First-principles data

Compound	Symmetry	System	Functional	Result	observed
BeMgSe2	P3m1	-	GGA-PBEsol	volumetric mass density 3.727 g cm⁻³; mean distance to the closest neighbouring atom 2.311 Å; a 3.877 Å; lattice parameter c 6.545 Å; avg. NN distance at the Be site (4 neighbors) 2.306 Å	-
Mo2Zr Laves phase	-	biaxially strained by +1.2% in the (001) plane	GGA-PBEsol	density of states N(E) averaged over approximately E_F ± 0.2 eV 0.553 states/eV per atom; unscreened plasma energy averaged over polarisation directions 5.071 eV; in-plane Drude plasma frequency 5.105 eV; c-axis Drude plasma frequency 5.002 eV; direction-averaged ρλ 11.58 10⁻¹⁶ Ω m²; product of resistivity and electron mean free path in the ab plane 11.47 10⁻¹⁶ Ω m²	-
YTlSe2	R-3m	-	HSE	calculated min. direct gap 2.62 eV; volumetric mass density 6.42 g cm⁻³; decomposition energy (negative if stable) -42 meV per atom	YTlSe2 (monoclinic): density = 6.34 g/cm³ (X-ray)
SrPd2Al2	I4/mmm	-	r²SCAN	volumetric mass density 5.72 g cm⁻³; energy of cohesion 4.16 eV atom⁻¹; density of states at the Fermi level 0.515 per eV per atom	-
ZrSiC2	P3m1	biaxially strained by -3% in the (0001) plane	GGA-PBE	strain-induced change in total energy 18.82 meV per atom; mean in-plane stress σ_∥ (positive = tensile) -7.773 GPa	-
CuAu-ordered Ga0.5Al0.5As	-	-	LDA	a 3.983 Å; lattice parameter c 5.624 Å; volumetric mass density 4.589 g cm⁻³; mean distance to the closest neighbouring atom 2.437 Å; d_min(Al–first shell) 2.439 Å; maximum first-shell Al–neighbour separation r_max 2.439 Å	-
GeAs4S4	I41/a	-	r2SCAN+rVV10	static k value 10	-
lithium lutetium fluoride	I4_1/a	-	r2SCAN+rVV10	formation enthalpy -4.0 eV atom⁻¹	-
Pd2IrSb	F-43m	-	r²SCAN	net magnetization 0.0 μB per atom	-
tin selenohypodiphosphate	R-3	-	DD-RSH-CAM with spin-orbit coupling	calculated E_g^dir − E_g (DD-RSH-CAM) 0.30 eV	-
NiTiGe half-Heusler	-	under 12 GPa pressure	GGA-PBEsol	electron effective mass m* 0.83 m0	-
delafossite cuprous chromite	-	-	PET-OMat	MLIP-predicted thermal pressure coefficient αK_T at 300 K 2.38 MPa/K	-
Be2ZnMgSe4	Pm	-	r2SCANh	net magnetization 0.0 μB per atom	-
hexagonal close-packed zinc	-	+4.5% (11-20) biaxial strain, out-of-plane dimension fixed	GGA-PBEsol	mean distance to the closest neighbouring atom 2.592 Å; d_min(Zn–first shell) 2.592 Å	-
RuWMo2	Fm-3m	-	r²SCAN	Debye temperature derived from elastic moduli 381.4 K	-
iron(III) bromide	R-3	-	r2SCAN+U	volumetric mass density 4.18 g cm⁻³; decomposition energy (negative if stable) -32 meV per atom	density = 4.5 g/cm³ (hexagonal)
GaCsO2	P-62c	-	r²SCAN	decomposition energy (negative if stable) -130 meV per atom	-
PdAuCu6	Fm-3m	-	GGA-PBEsol	isotropic aggregate V_P 4.796 km s⁻¹; v_t (polycrystal) 2.399 km s⁻¹; Debye temperature derived from elastic moduli 345.1 K	-
rubidium ferrite	I-42d	-	r²SCAN	largest atom-resolved magnetic moment 3.49 μB; μ_0M 0.00 T; energy by which FM order is favored over the best competing order -464.5 meV per magnetic atom	RbFeO2 (Pbca): ordered moment = 3.925 μB (for Fe, neutron powder diffraction)
Co3ZrB2	P6/mmm	-	r²SCAN	volumetric mass density 7.90 g cm⁻³; decomposition energy (negative if stable) 57 meV per atom; energy of cohesion 5.85 eV atom⁻¹; density of states at the Fermi level 0.49 per eV per atom	-
ScNi	Pm-3m	at 12 GPa	GGA-PBEsol	volume per atom 14 Å³/atom	ScNi (Pm-3m) at ambient pressure: volume = 15.94 Å³/atom (diffraction)
ThSnOS2	P4/nmm	compare: mixture	PBEsol against the same mixture	ΔE vs. competing-phase mixture (PBEsol) 43 meV per atom	-
NdMg7	Pmmn	-	GGA-PBE	volumetric mass density 2.65 g cm⁻³; decomposition energy (negative if stable) 8 meV per atom; density of states at the Fermi level 0.48 per eV per atom	-
B4 magnesium sulfide	-	-	WC	elastic constant C33 67.41 GPa; elastic constant C44 17.79 GPa; VRH Poisson's ratio 0.366; isotropic aggregate V_P 6.168 km s⁻¹; v_t (polycrystal) 2.837 km s⁻¹; Debye temperature derived from elastic moduli 334.3 K	-